DFT results

NdGaSb2 in C222_1, orthorhombic by r2SCAN+rVV10 => volume 26.5 Å³/atom
zinc-blende boron phosphide in F-43m, cubic by PBEsol => elastic constant C44 188.4 GPa, Poisson's ratio (Hill average) 0.134, Vickers hardness (empirical estimate) 24.72 GPa, longitudinal speed of sound in a polycrystal 11.35 km/s, transverse speed of sound in a polycrystal 7.383 km/s, elastic Debye temperature 1066 K; vs measured: C44 = 160 GPa (293 K), Poisson's ratio = 0.15 (polycrystal, derived from nanoindentation modulus and X-ray bulk modulus), Knoop hardness = 3200 kgf/mm² (sphalerite), Debye temperature = 985 K